NaO (P-62m)
functional: GGA-PBEsol
volume: 12.3 Å³ per atom
lab value: volume = 12.40 Å³/atom (diffraction)

Po2Te3 (C2/m, #12)
functional: r²SCAN+rVV10
volume: 34.0 Å³ per atom